Simulation summary

- AgCd₂AlSe₄ (I4̄2m): r2SCAN+rVV10 rms vibrational amplitude of silver along a single axis at T = 0 K 0.056 Å, rms vibrational amplitude of cadmium along a single axis at T = 0 K 0.048 Å, rms vibrational amplitude of aluminum along a single axis at T = 0 K 0.053 Å, rms vibrational amplitude of selenium along a single axis at T = 0 K 0.046 Å
- ZrAl₂ (P6/mmm), -4.5% [11̄00] uniaxial strain: PET-MAD-S 1.6 (machine-learned potential) (remark: without LO-TO splitting) highest Γ-point phonon frequency 452 cm^-1
- Hf₃Zr₂Ga₃ (P6₃/mcm): r2SCAN absolute value of eQV_zz/h at the zirconium nucleus 4.58 MHz, highest zero-field quadrupole resonance frequency of the Zr nuclei 1.37 MHz, Vzz at the Ga nucleus 5.61 ×10²¹ V/m², gallium electric field gradient (EFG) asymmetry parameter 0.24, absolute value of eQV_zz/h at the gallium nucleus 23.2 MHz, highest zero-field quadrupole resonance frequency of the Ga nuclei 11.7 MHz
- TaMo₃ (Immm): r2SCAN bare plasma frequency ωpl 7.03 eV, RMS Fermi velocity 8.48 ×10⁵ m/s, ρλ 8.97 ×10⁻¹⁶ Ω m², ωp,min 6.54 eV, maximum plasma energy ħω_p 7.33 eV, product of resistivity and electron mean free path along the most favourable axis 8.17 ×10⁻¹⁶ Ω m²
- trigonal K₂GeF₆: r2SCAN Pugh's ratio B/G 2.05, longitudinal acoustic velocity 4.01 km/s, shear sound velocity 2.18 km/s, mean sound velocity vm 2.43 km/s, Debye temperature (ΘD) 301 K, κ_min 0.80 W/(m K)
- Hf₂NbRh (P4/mmm): r2SCAN density of states at the Fermi level with spin-orbit coupling 0.88 per eV per atom, SOC-corrected cohesive energy 6.38 eV per atom
- Y₃Au₄Al₂ (C2/m): r2SCAN mean Bader charge on yttrium atoms 1.78 e, mean Bader charge on gold atoms -2.03 e, mean Bader charge on aluminum atoms 1.39 e
- Y3IrO6 (R-3): r2SCAN high-frequency dielectric constant ε∞ 4.65, ionic part of the relative permittivity 8.66, n 2.16, birefringence 0.090, reflectivity below the band gap 0.134, electronic polarisability 17.7 Å³ per formula unit
- Fe₃Al₂Si (P3̄m1), double counting: fixed, bands: r2scan, kelvin: 600: r2SCAN+DMFT at 600 K with a fixed double counting, paramagnetic Eg (DMFT, paramagnetic) 0.0 eV, m*/m_DFT from DMFT 1.40, linear specific-heat coefficient γ (DMFT, per f.u.) 19.6 mJ/(mol K²), largest long-lived local moment of the paramagnet along a single axis from dynamical mean-field theory 0.30 μB, largest DMFT instantaneous local moment m_inst along the spin quantisation axis 1.59 μB
- Pbam Ru5Si3(100) on P-3m1 MgBr2(0001): r2SCAN+rVV10 (remark: this method failed a lab check: work of separation) ideal work of separation (W_sep) 0.521 J/m2
- BaWON₂ (Pna2₁): r2SCANh calculated band gap Eg 1.94 eV
- TiNiCuAl (P6̄m2): r2SCAN atomic volume 13.4 Å^3/atom
- Sr₂Pd₂Bi₃ (Cmcm): r2SCAN+rVV10 theoretical density 8.76 g cm⁻³, energy relative to the most stable decomposition products 45 meV per atom, cohesive energy of the solid 3.62 eV per atom, N(EF) 0.33 per eV per atom
- Ca₂HfTiO₆ (P2₁/c), calculated at 300 K: r2SCAN κL ∥ a (within one 100 nm grain) 3.2 W/(m K), single-grain lattice thermal conductivity κl (b axis, 100 nm grain) 3.1 W/(m K), c-axis lattice thermal conductivity of a single 100 nm grain 3.1 W/(m K)
- Li₁₀BaLa₄Al₄SiO₂₀ (I4̄2m): PBEsol ΔSCF, scaled to measurement estimated energy of the first Ce³⁺ 4f–5d absorption band 3.35 eV
- LaRhAl4Si2 (P4/mmm): r2SCAN ωp (E ∥ a) 4.1 eV, ħω_p,c 3.1 eV